DFT results

We ran HSE06 on a zirconium interstitial in NaRhZrO4 in Imma and found that its ε(3+/4+) − E_v is 1.41 eV, its E_c − ε(3+/4+) is 1.67 eV, its ε(2+/3+) − E_v is 1.75 eV and its E_c − ε(2+/3+) is 1.33 eV.
We ran HSE06 on gallium-site silicon in CdGaSbS in R3m and found that its ε(0/1+) − E_v is 0.90 eV and its E_c − ε(0/1+) is 0.01 eV.
We ran r2SCAN+rVV10 on TiC(100) on a BaSnO3(110) substrate, lattice match 3 (remark: this method failed a lab check: work of separation) and found that its W_sep is 1.15 J/m2.
When Sc2Ti4O9 in Cc is calculated with r2SCAN+U and HSE06 (remark: signs depend on the cell's orientation), the piezoelectric strain tensor component d31 is -1.6 pC/N, the piezoelectric strain tensor component d32 is 0.7 pC/N, the piezoelectric strain tensor component d33 is 1.2 pC/N and the piezoelectric strain tensor component d35 is 0.7 pC/N.
When YNiGe3 in Cmmm is calculated with r²SCAN, the Y-4d N(E_F) per eV per Y atom is 0.42, the Ni-3d N(E_F) per eV per Ni atom is 0.28, the Ge-4s N(E_F) per eV per Ge atom is 0.022 and the Ge-4p N(E_F) per eV per Ge atom is 0.15.
We ran r²SCAN on LaCo2Ge2 in I4/mmm and found that its free-carrier plasma frequency is 3.16 eV, its rms Fermi velocity ⟨v_F²⟩^(1/2) is 3.20 ×10⁵ m/s, its λ × ρ_0 is 17.0 ×10⁻¹⁶ Ω m², its ħω_p,min is 2.89 eV, its highest plasma frequency ω_p in any direction is 3.65 eV and its product of resistivity and electron mean free path along the most favourable axis is 13.3 ×10⁻¹⁶ Ω m².
We ran r²SCAN on V7P4 in C2/m and found that its V-3d N(E_F) per eV per V atom is 1.04 and its P-3p N(E_F) per eV per P atom is 0.067.
We ran vdW-DF2 on the Mg2Pd4In3(11-20) surface in P-3m1 (9.1 Å film) and found that its mean density of states in a window of roughly ±0.2 eV centred on E_F is 0.409 states/eV per atom.
We ran r²SCAN on YMoN3 in P2_1/m (at 300 K) and found that its frequency at 50% cumulative lattice thermal conductivity is 69 cm^-1 and its frequency at 90% cumulative lattice thermal conductivity is 161 cm^-1.
When Sr3La2Pt4Zn2 in P-3m1 is calculated with r2SCAN+rVV10, the free-carrier plasma frequency is 2.79 eV, the rms Fermi velocity ⟨v_F²⟩^(1/2) is 4.38 ×10⁵ m/s, the λ × ρ_0 is 31.4 ×10⁻¹⁶ Ω m², the ħω_p,min is 2.13 eV, the highest plasma frequency ω_p in any direction is 3.07 eV and the product of resistivity and electron mean free path along the most favourable axis is 27.2 ×10⁻¹⁶ Ω m².
When oxygen-site sulfur in rhombohedral perovskite LaCuO3 (1 in 24) is calculated with HISS (remark: doubtful: the cell isn't fully relaxed), the mean density of states in a window of roughly ±0.4 eV centred on E_F is 0.008 states/eV per atom.
We ran r2SCANh on La2CoPtO6 in P21/c and found that its calculated maximum gap around the Fermi energy is 2.606 eV, its calculated energy gap between occupied and unoccupied states is 2.606 eV and its highest spin moment of any atom is 2.620 μ_B. In the lab, La2CoPtO6 (P21/c) shows an ordered moment of 2.8 μB (monoclinic double perovskite, for Co, 12 K, neutron powder diffraction).